Computed values

At the PBEsol+DMFT level, AgTi [I4₁/amd] shows an electronic heat capacity coefficient γ of 14.992 mJ/(mol K²). At the r2SCAN meta-GGA level, Al₂Mg₂N₄Sr [Cm] shows an isochoric heat capacity (50 K) of 14.4 J/(mol K), an isochoric heat capacity (100 K) of 49.5 J/(mol K), an isochoric heat capacity (200 K) of 117.0 J/(mol K), an isochoric heat capacity (298 K) of 159.3 J/(mol K), an isochoric heat capacity (600 K) of 203.4 J/(mol K) and an isochoric heat capacity (1000 K) of 216.9 J/(mol K). According to r2SCAN meta-GGA, AlGaO₈P₂ [C2] has an isochoric heat capacity (50 K) of 35 J/(mol K), an isochoric heat capacity (100 K) of 77 J/(mol K), an isochoric heat capacity (200 K) of 142 J/(mol K), an isochoric heat capacity (298 K) of 186 J/(mol K), an isochoric heat capacity (600 K) of 253 J/(mol K) and an isochoric heat capacity (1000 K) of 280 J/(mol K). At the r2SCAN meta-GGA level, ErRuSi [Pnma] shows an energy above hull of 0.0 meV/atom, a states at Fermi level of 0.73 per eV per atom, an unenhanced Sommerfeld coefficient of 5.16 mJ/(mol K²) and a density of 9.43 g/cm³. At the r2SCAN meta-GGA level, CsCl-type iron monosilicide (FeSi) (at a pressure of 12 GPa) shows a mean linear thermal expansion coefficient at 300 K of 6.559 10⁻⁶/K, a mean Grüneisen parameter at 300 K of 1.870, a heat capacity at constant pressure at 300 K of 40.68 J/(mol K) and an entropy at 298.15 K of 33.60 J/(mol K). Experiment gives FeSi (P213) at ambient pressure a linear thermal expansion coefficient of 15.7 10⁻⁶/K (polycrystal, 273 K, dilatometry), a heat capacity of 11.4 cal/(mol K) (298 K) and a standard entropy of 11 cal/(mol K) (298 K). According to r2SCAN meta-GGA, Ni₁₅TiZn₄ [P4/mmm] has an energy above hull of 13 meV/atom, a cohesive energy of 4.20 eV/atom, a states at Fermi level of 0.61 per eV per atom, an unenhanced Sommerfeld coefficient of 29.0 mJ/(mol K²) and a density of 8.91 g/cm³. At the r2SCAN meta-GGA level, La2FeRuSi4 [Amm2] shows an energy above hull of 18 meV/atom, a cohesive energy of 5.40 eV/atom, a states at Fermi level of 0.32 per eV per atom, an unenhanced Sommerfeld coefficient of 6.00 mJ/(mol K²) and a density of 6.04 g/cm³. At the r2SCAN+rVV10 level, Br₃ClIr [Cc] shows an energy above hull of 50 meV/atom, a cohesive energy of 3.03 eV/atom, a states at Fermi level of 0.37 per eV per atom, an unenhanced Sommerfeld coefficient of 4.30 mJ/(mol K²), a density of 5.96 g/cm³ and a formation energy with spin-orbit coupling of -0.376 eV/atom. At the r2SCAN+rVV10 level, amorphous As41Te59 (remark: a learned potential made the glass) shows a vibrational entropy at 300 K of 5.65 k_B per atom and a zero-point energy of 20.7 meV/atom. At the PBEsol+DMFT level, La₃O₇Pd₂ [I4/mmm] shows an electronic heat capacity coefficient γ of 10.97 mJ/(mol K²). At the r2SCAN meta-GGA level, As₄FeIr [P2/m] shows an energy above hull of 68 meV/atom, a cohesive energy of 4.18 eV/atom, a states at Fermi level of 0.15 per eV per atom, an unenhanced Sommerfeld coefficient of 2.10 mJ/(mol K²), a density of 9.24 g/cm³ and a formation energy with spin-orbit coupling of -0.293 eV/atom. At the r2SCAN meta-GGA level, PaZr4S8 [R-3m] shows an energy above hull of 0.0 meV/atom, a cohesive energy of 5.95 eV/atom, a states at Fermi level of 0.39 per eV per atom, an unenhanced Sommerfeld coefficient of 12.0 mJ/(mol K²), a density of 4.89 g/cm³ and a formation energy with spin-orbit coupling of -1.897 eV/atom. At the PBEsol+DMFT level, CrHfP [P6̄2m] shows an electronic heat capacity coefficient γ of 6.153 mJ/(mol K²). According to r2SCAN meta-GGA, Ag₅Li₆Zn [C2/m] has an energy above hull of 23 meV/atom, a cohesive energy of 2.26 eV/atom, a states at Fermi level of 0.29 per eV per atom, an unenhanced Sommerfeld coefficient of 8.3 mJ/(mol K²) and a density of 5.81 g/cm³. According to r2SCAN meta-GGA, Pd6Au2B [Fm-3m] has an energy above hull of 6 meV/atom, a cohesive energy of 4.39 eV/atom, a states at Fermi level of 0.26 per eV per atom, an unenhanced Sommerfeld coefficient of 5.58 mJ/(mol K²), a density of 13.05 g/cm³ and a formation energy with spin-orbit coupling of -0.209 eV/atom. According to DFT (PBEsol), Ni₃O₄Pd [Fmmm] has a mean linear thermal expansion coefficient at 300 K of 5.442 10⁻⁶/K, a mean Grüneisen parameter at 300 K of 1.042, a heat capacity at constant pressure at 300 K of 150.64 J/(mol K) and an entropy at 298.15 K of 141.20 J/(mol K). At the harmonic phonons (r2SCAN+U, with PBEsol+U's Born charges) level, Cu3Mo2O9 [P-1] shows a vibrational entropy at 298 K by r2SCAN+U of 309 J/(mol K), a harmonic heat capacity at 298 K by r2SCAN+U of 263 J/(mol K), a lowest phonon among the waves that double the cell (negative if imaginary) by r2SCAN+U of 41 cm⁻¹, a ratio of the lowest phonon gap's upper edge to its lower (1 if there is no gap) by r2SCAN+U of 1.02, a highest phonon at Γ without the LO shift by r2SCAN+U of 968 cm⁻¹ and a most imaginary phonon (negative, or 0 if there is none) by r2SCAN+U of 0 cm⁻¹. At the DFT (PBEsol) level, Ga₃NP₂ [Imm2] shows a lowest optical phonon at the zone centre (negative if imaginary) of 103.0 cm⁻¹, a mean linear thermal expansion coefficient at 300 K of 5.447 10⁻⁶/K, a mean Grüneisen parameter at 300 K of 0.830, a heat capacity at constant pressure at 300 K of 125.70 J/(mol K) and an entropy at 298.15 K of 141.54 J/(mol K). At the r2SCAN meta-GGA level, Pd3Pt2Ag [P4/mmm] shows an energy above hull of 20 meV/atom, a cohesive energy of 4.46 eV/atom, a states at Fermi level of 1.19 per eV per atom, an unenhanced Sommerfeld coefficient of 16.80 mJ/(mol K²), a density of 14.71 g/cm³ and a formation energy with spin-orbit coupling of -0.044 eV/atom. According to PBEsol+DMFT, NiS₆Ta₂ [C2/m] has an electronic heat capacity coefficient γ of 3.231 mJ/(mol K²). At the r2SCAN meta-GGA level, Hf₆PdSb₂ [P6̄2m] shows an energy above hull of 0.0 meV/atom, a cohesive energy of 5.82 eV/atom, a states at Fermi level of 0.51 per eV per atom, an unenhanced Sommerfeld coefficient of 10.89 mJ/(mol K²), a density of 12.42 g/cm³ and a formation energy with spin-orbit coupling of -0.559 eV/atom. According to r2SCAN meta-GGA, Na3BS3 [C2/c] has an isochoric heat capacity (50 K) of 45.5 J/(mol K), an isochoric heat capacity (100 K) of 94.5 J/(mol K), an isochoric heat capacity (200 K) of 134.4 J/(mol K), an isochoric heat capacity (298 K) of 150.5 J/(mol K), an isochoric heat capacity (600 K) of 166.6 J/(mol K) and an isochoric heat capacity (1000 K) of 171.5 J/(mol K). According to r2SCAN meta-GGA, D024 HfPt₃ [P6₃/mmc] has a vibrational entropy (50 K) of 18.0 J/(mol K), a vibrational entropy (100 K) of 60.4 J/(mol K), a vibrational entropy (200 K) of 120.4 J/(mol K), a vibrational entropy (298 K) of 158.4 J/(mol K), a vibrational entropy (600 K) of 227.2 J/(mol K) and a vibrational entropy (1000 K) of 278.0 J/(mol K). At the PBEsol+DMFT level, Co₂GeLi [Fm3̄m] shows an electronic heat capacity coefficient γ of 5.512 mJ/(mol K²).